Calculated properties

HSE06 run on Nb2N3 (space group Pnma) finished: Heyd–Scuseria–Ernzerhof (HSE06) bulk modulus B = 342 GPa, elastic shear modulus μ at the HSE06 level = 165 GPa, elastic modulus E at the HSE06 level = 426 GPa; vs measured: bulk modulus 300 GPa (compression in a diamond anvil cell)